Simulation summary

DFT-r2SCAN gives double perovskite strontium yttrium niobate a compression modulus of 148 GPa.
DFT-r2SCAN gives Pd3IrSr2Sb4 (space group P-4m2) a bare intraband plasma frequency ħω_p of 3.99 eV, a lowest principal unscreened plasma frequency of 1.53 eV, an energy of the lowest plasmon mode of 13.57 eV, a negative of the ratio of the real to the imaginary part of the permittivity at 633 nm of 0.52, an αs (opaque sample) of 42 % and a daylight transmittance of a 10 nm film of 49 %.
DFT-HSE06 predicts that a pair made of aluminum substituting for hafnium and fluorine in an interstitial position in m-hafnium(IV) oxide (remark: Al_Hf–F_i can rearrange into a lower defect) has a metastable trap level Et − Ev (2-/1-) of 1.81 eV and a metastable trap depth Ec − Et (2-/1-) of 3.87 eV.
r2SCAN+rVV10 predicts that RbCsTe5 (space group Cm) has a compression modulus of 17 GPa.
rVV10 predicts that InTiPd2 (space group Fm-3m) has a lattice parameter a of 6.494 Å. Measurements on it find a = 6.365 Å.
DFT-r2SCAN gives Mn2Fe3Ga3 (space group Cm) a shear modulus of 48 GPa and a modulus of elasticity of 127 GPa.
r2SCAN+rVV10 gives a-Si–Al–O–N (25.3 at.% Si, 15.5 at.% Al, 29.6 at.% O and 29.6 at.% N) (remark: a learned potential made the glass; this method failed its lab check; its conductivities tend to be low) a diffuson thermal conductivity (Allen-Feldman) at 300 K of 1.29 W/mK and a thermal diffusivity at 300 K of 0.603 mm²/s.
r2SCAN+rVV10 predicts that a (10-11)-oriented surface of BaCs2 (space group P63/mmc) has a surface energy σ of 0.2 J/m².
r2SCAN+rVV10 gives Ge2VSe4 (space group R-3m) a shortest Ge–Se distance of 2.53 Å and a shortest V–Se distance of 2.56 Å.
B3LYP gives villiaumite (sodium fluoride) (remark: without LO-TO splitting) a highest-frequency Γ mode without LO–TO splitting of 238 cm^-1. In experiments on NaF (Fm-3m), the highest zone-centre phonon is 250.5 cm⁻¹.
r2SCAN+rVV10 predicts that the monoclinic Ga2O3(100)/rhombohedral SrNiF6(11-20) interface has a work of separation of 0.40 J/m², a minimum atom–atom distance between film and substrate of 2.18 Å and an interface dipole potential of -0.38 eV.
r2SCAN shifted to the HSE06 gap with spin–orbit coupling predicts that BiSb3Se6 (space group P21/m) has a calculated excess of the optical onset over the energy gap of 0.27 eV, an energy at which direct absorption first reaches 10 per micrometre of 1.37 eV, a direct-transition absorption coefficient α(589 nm) of 39 per μm and an ideal solar cell efficiency for a 0.5 μm thick absorber with direct absorption only of 15.0 %.
DFT-r2SCAN gives ZnRuNiTa (space group I-4m2) a bare intraband plasma frequency ħω_p of 4.57 eV, a lowest principal unscreened plasma frequency of 2.01 eV, an energy of the lowest plasmon mode of 17.11 eV, an αs (opaque sample) of 43 %, a daylight transmittance of a 10 nm film of 15 % and an energy width ΔE of the hyperbolic window of 0.00 eV.
DFT-HSE06 gives Be3MgSe4 (space group P-43m) a calculated band-gap energy of 3.7 eV.
HSE06+D3 predicts that ordered In0.5Ga0.5Se (space group P-6m2) has a calculated band-gap energy of 1.3 eV.
r2SCAN+rVV10 predicts that HgLaCsCl6 (space group P-31c) has a Cs-site Vzz of -2.04 ×10²¹ V/m², a Cs quadrupolar asymmetry parameter ηQ of 0.00, a Cs quadrupolar coupling constant CQ (absolute value) of 0.169 MHz, a highest nuclear quadrupole resonance frequency of cesium of 0.036 MHz and a La quadrupolar asymmetry parameter ηQ of 0.00.
r2SCAN+rVV10 gives titanium disulphide (TiS2) (space group Pnma) a volume of 19 Å^3/atom. Experiment gives TiS2 (C2/m) a volume of 39.12 Å³/atom (diffraction).
DFT-r2SCAN gives calcium carbonate (CaCO3) (space group P21/c) a ρ of 3.41 g/cm^3, a ΔE vs. competing phases of 278 meV atom⁻¹ and a cohesive energy per atom of 5.80 eV per atom. Experimentally, CaCO3 (R-3c) has a cohesive energy of 2849.3 kJ/mol (298 K, enthalpy of atomisation at 298.15 K). Experimentally, CaCO3 (calcite, R-3c) has a density of 2.721 g/cm³ (298 K).
DFT-r2SCAN predicts that LuBN2 (space group P21) has a heat of formation of -1.6 eV per atom.
DFT-r2SCAN gives CuIr5Ti4 (space group P4/mmm) an ε′(633 nm) of 15 and an ε″(633 nm) of 22.
r2SCAN+rVV10 gives BiAuS2 (space group Cm) an average atomic basin volume of bismuth from Bader analysis of 23.2 Å³, an average atomic basin volume of gold from Bader analysis of 24.3 Å³ and an average atomic basin volume of sulfur from Bader analysis of 24.9 Å³.
DFT-r2SCAN gives Ti8ON4 (space group P-4m2) a reflectivity for light of wavelength 450 nm of 52 %, a reflectivity for light of wavelength 550 nm of 55 %, a reflectivity for light of wavelength 633 nm of 57 % and a reflectivity for light of wavelength 650 nm of 58 %.
BLYP predicts that tantalum substituting for niobium in V4NbTi (space group F-43m) (1 in 4) (remark: doubtful: it includes the strain energy of another functional's geometry) has a substitutional energy of -0.1 eV.
DFT-HSE06 gives iron orthotantalate (FeTaO4) (space group C2/m) an ε∞ of 4.47, an index of refraction (n) of 2.11, an optical anisotropy Δn of 0.088, a normal-incidence reflectivity from ε∞ of 0.128 and an optical polarizability of 9.82 Å³ per formula unit.